With r2SCAN meta-GGA, we obtain for AuPd (Pmma) a Pd-site V_zz of -0.71 ×10²¹ V/m², a quadrupole asymmetry parameter for palladium of 0.84, a size of the Pd NMR quadrupolar coupling C_Q of 11.4 MHz and a highest pure quadrupole resonance frequency of palladium of 3.09 MHz.

Calculations on SrTi2N3 (Immm) with r2SCAN meta-GGA yield a rigidity modulus of 106 GPa, an elastic modulus (E) of 265 GPa, a negative ratio of transverse to axial strain of 0.25, a mass per unit volume of 4.98 g cm⁻³, a bulk modulus of elasticity of 176 GPa and a universal anisotropic index of 0.55.

Calculations on a gallium self-interstitial (Ga_i) in orthorhombic AGS (in the growth that favours it most) with r2SCAN with HSE06 band edges (remark: further charges may be stable) yield a ΔE_f(q = +2) with the Fermi energy at the VBM of 0.30 eV, a ΔE_f(q = +1) with the Fermi energy at the VBM of 0.78 eV and a ΔE_f(q = 0) with the Fermi energy at the VBM of 3.13 eV.

Calculations on a copper-on-palladium substitution (Cu_Pd) (4-fold site) in dipalladium silicide (P31m) (1 in 18) with r2SCAN meta-GGA yield an energy of substitution of 0.88 eV.

Calculations on Ti3W2MoB4 (Amm2) with r2SCAN meta-GGA yield a mass per unit volume of 9.56 g cm⁻³, a signed distance to the hull of all other phases (positive above) of 41 meV per atom, a cohesive energy of 6.72 eV atom⁻¹ and a density of states at the Fermi energy of 0.32 per eV per atom.

Calculations on europium in contact with boron arsenide (110) with r2SCAN with HSE06 band edges (remark: this method failed a lab check: a barrier's change between two contacts on one III–V crystal; this method failed a lab check: a barrier's change between two nitrides or other such compounds on Si or Ge) yield an n-SBH of 1.38 eV and a p-SBH of 0.38 eV.

With HSE06 hybrid DFT, we obtain for VAgCl5 (C2/c) a calculated electronic band gap of 1.63 eV.

Calculations on Cd2Ga2O5 (R3m) with HSE06 hybrid DFT yield a mass per unit volume of 6.485 g cm⁻³, an average nearest-neighbor distance of 2.038 Å, a unit-cell edge length a of 3.291 Å, a unit-cell parameter c of 36.39 Å and a mean distance between the Ga site and its first-shell neighbors of 2.028 Å.

With r2SCAN meta-GGA, we obtain for TaNiCu2 (Pmmn) a R(450 nm) of 52 %, a R(550 nm) of 54 %, a R(633 nm) of 53 % and a R(650 nm) of 54 %.

Calculations on electrons in the conduction band of β-gallium oxide hydroxide with r2SCAN+SOC yield a Seebeck coefficient S at room temperature and doping concentration 1e+18 cm⁻³ of -344 uV/K, a Seebeck coefficient S at room temperature and doping concentration 1e+19 cm⁻³ of -160 uV/K and a Seebeck coefficient S at room temperature and doping concentration 1e+20 cm⁻³ of -45 uV/K.

Calculations on Cu3AsS4 (Pmn21) with r2SCAN meta-GGA yield a unit-cell edge length a of 7.375 Å, a b lattice parameter of 6.407 Å and a unit-cell parameter c of 6.127 Å. Experimentally, it has a = 7.399, b = 6.428, c = 6.145 Å (diffraction, on the paper's own axes).

With r2SCAN meta-GGA, we obtain for GaPd2CaSi (P4/nmm) a Ca-site V_zz of 1.16 ×10²¹ V/m², a quadrupole asymmetry parameter for calcium of 0.00, a size of the Ca NMR quadrupolar coupling C_Q of 1.14 MHz, a highest pure quadrupole resonance frequency of calcium of 0.245 MHz, a Ga-site V_zz of -3.40 ×10²¹ V/m² and a quadrupole asymmetry parameter for gallium of 0.00.